Simulation summary

According to HSE, Pt3PdCoNiSi3Ge3 in P1 (superlattice, 2/2 stacking) has a cell volume per atom of 14 Å^3/atom.
According to r2SCAN+rVV10, GaAsSeS3 in P1 has a cell volume per atom of 24 Å^3/atom.
At the r²SCAN level, Ti2Mo3Mn6In in Immm shows a cell volume per atom of 15 Å^3/atom.
According to GGA-PBEsol, Ag2SnGeBr6 in R3 has a cell volume per atom of 29 Å^3/atom.
At the GGA-PBEsol level, YLiSTe in R-3m shows a cell volume per atom of 24 Å^3/atom.
At the TM level, RhNi2Zn3 in P4/mmm shows a cell volume per atom of 12 Å^3/atom.
According to GGA-PBEsol, Sr2AlAsO6 in Fm-3m has a cell volume per atom of 11 Å^3/atom.
At the GGA-PBEsol level, Ba5Rh2Pd2Ge4H5F in I-4m2 shows a cell volume per atom of 20 Å^3/atom.
According to r²SCAN, MgHfRh4Zn2 in P4/mmm has a cell volume per atom of 14 Å^3/atom.
According to vdW-DF-cx, ZnSnN2 in R3m has a cell volume per atom of 14 Å^3/atom.
At the PET-MAD-S 1.6 (machine-learned potential) level, Nb3W5 in Im-3m shows a cell volume per atom of 17 Å^3/atom.
At the r2SCAN+D4 level, Ca2LiO2Br in R-3m shows a cell volume per atom of 19 Å^3/atom.
According to rVV10, C6H4ClN3 in P-1 has a cell volume per atom of 10 Å^3/atom. In experiments on C6H4ClN3 (P-1), the volume is 10.63 Å³/atom (100 K, diffraction).
At the rev-vdW-DF2 level, CaIrGe2 in Cmcm shows a cell volume per atom of 19 Å^3/atom.
At the GGA-PBEsol level, BaCu3B2 in P6/mmm shows a cell volume per atom of 13 Å^3/atom.
According to r2SCAN+U, FeSb(P2O7)2 in Pna21 has a cell volume per atom of 12 Å^3/atom.
According to r2SCAN+rVV10, titanium trisulphide (TiS3) in P21/m has a cell volume per atom of 19 Å^3/atom. Experimentally, it has a volume of 18.12 Å³/atom (293 K, diffraction).
According to r2SCAN+rVV10, V2Mo3O12 in P21/c has a cell volume per atom of 16 Å^3/atom.
According to r²SCAN, Ca6PtAu in Amm2 has a cell volume per atom of 32 Å^3/atom.
At the r2SCAN+D3(BJ) level, Ti3S4Te2 in P-3m1 shows a cell volume per atom of 22 Å^3/atom.
At the r2SCAN+rVV10 level, Li2CdSnS4 in Pmn21 shows a cell volume per atom of 22 Å^3/atom. When it is measured, the volume is 22.48 Å³/atom (296 K, diffraction).
According to PBE+D3, potassium metaperiodate (KIO4) in I41/a has a cell volume per atom of 18 Å^3/atom. Experimentally, it has a volume of 17.49 Å³/atom (diffraction).
According to r²SCAN, Sr2CeThN4 in P2/m has a cell volume per atom of 18 Å^3/atom.
At the r²SCAN level, M-type lutetium orthotantalate (under biaxial strain of -1.6% in the (001) plane) shows a cell volume per atom of 12 Å^3/atom. In the lab, unstrained LuTaO4 (P2/c) shows a volume of 11.92 Å³/atom (diffraction).